Simulation summary

Formula & Space group & Case & measured & Method & Remark & Result \\
\hline
VPaTlO$_{5}$ & C2/c, no. 15 & - & - & r2SCAN & - & E$_{f}$ -2.8 eV per atom \\
Cd$_{2}$YKTe$_{4}$ & P$\bar{3}$m1, no. 164 & - & - & r²SCAN+rVV10 & - & magnetic moment per atom 0.0 μB/atom \\
Sn$_{3}$Y$_{5}$ & P6$_{3}$/mcm, no. 193 & - & formation enthalpy = -582.4 kJ/mol (calorimetry) & PBEsol & - & E$_{f}$ -0.8 eV per atom \\
Ba3WO5Br2 & Cmcm & - & - & r2SCAN & - & electron effective mass m* 3.00 m_0 \\
gamma-silicon nitride & Fd$\bar{3}$m, no. 227 & +1% (111) biaxial strain & unstrained Si3N4 (cubic spinel, Fd-3m): band gap = 4.8 eV (powder, soft X-ray absorption and emission spectroscopy) & r2SCAN & - & computed smallest valence-to-conduction band gap at the same k-point 3.790 eV \\
Ag$_{4}$TlK$_{3}$F$_{16}$ & P422, no. 89 & - & - & r2SCAN & the magnetic order is undecided & largest site-resolved magnetic moment 0.25 μ_B; saturation magnetic polarisation J$_{s}$ 0.00 T; spin polarization ratio at the Fermi energy (absolute value) 0.00 %; ferromagnetic stabilization energy relative to the lowest competing magnetic order -3 meV per magnetic atom \\
HfBi$_{2}$CaO$_{6}$ & R3, no. 146 & - & - & r2SCAN & - & energy above the ground-state hull 54 meV atom⁻¹; E$_{coh}$ 5.42 eV per atom; mass density 8.12 g/cm^3; formation energy with SOC -2.321 eV per atom \\
Ni$_{6}$Fe$_{6}$CoMn$_{3}$ & I4mm, no. 107 & uniaxially strained by +1.5% along [001] & - & PBEsol & - & average transverse strain -0.403 % \\